| formula | space group | system | experiment | method | remark | computed bandgap energy [eV] |
|---|---|---|---|---|---|---|
| Sr2MnTeO6 | P21/c | - | - | HSE | - | 2.57 |
| CuSn₂Sb | R3m | fixed AuSn₂Sb cell | - | HSE | - | 0.00 |
| NbNi₂ | C2/m | - | - | N12 | - | 0.00 |
| CaLa₂H₈ | Immm | - | - | HSE | - | 2.02 |
| Cs₃BP₂ | C2/c | - | - | HSE | - | 2.50 |
| ZnBeTe2 | Cm | - | - | HSE | - | 2.59 |
| Li₃La₂PuSe₆ | C2/m | - | - | r2SCAN+rVV10 | - | 0.93 |
| orthorhombic Mn2B | Fddd | - | Mn2B (phase not stated): band gap 0 eV (a metal, no gap) | r²SCAN | - | 0.00 |
| WPt₂Cu | P4/mmm | (110) face, 5.9 Å thin film | - | SOGGA | - | 0.00 |
| C₁₈H₁₄ClN₃ | P1̄ | - | - | r2SCAN+rVV10 | - | 2.16 |
| C₁₈H₁₀Cl₂O₂S₂ | P1̄ | under an applied pressure of 1.5 GPa | C18H10Cl2O2S2 (P-1) at ambient pressure: optical gap 2.08 eV (295 K, optical spectroscopy) | HSE06+D3(BJ) | - | 1.90 |
| TaAsO₅ | P4/nmm | [110] axis strained by -3.6%, remaining dimensions unchanged | - | HSE | - | 5.67 |
| CdAl₄P₄Te | R3m | +2% [112̄0] uniaxial strain | - | HSE | - | 0.78 |
| Sc₂ZrO₅ | Cmcm | - | - | HSE | - | 6.25 |
| ordered PdGe₀.₅Si₀.₅ | Pmc2₁ | - | - | OFR2 | - | 0.00 |
| Ta₂WSe₆ | C2/m | - | - | HSE | - | 0.00 |
| PrNiSi | I4₁md | - | - | r²SCAN | 4f levels left out | 0.00 |
| MgSb₂(BF₄)₂F₆ | R3 | - | - | DD-r2SCANH with spin-orbit coupling | - | 8.78 |
| CaLaMnCrO₆ | Pc | - | - | HSE | - | 2.54 |
| GaAlBAs₃ | Imm2 | (100) face, 5.6 Å thin film | - | HSE | - | 0.00 |
| Mg2Zn3Te5 | R3m | - | - | revM06 | - | 3.88 |
| C₁₂H₁₅Cl₃NO₅P | P2₁ | - | - | HSE | - | 5.21 |
| C₄H₇CdN₃O₆S | P1̄ | - | - | HSE | - | 4.25 |
| ordered CuCdP₀.₅Sb₀.₅ | R3m | - | - | HSE | - | 0.00 |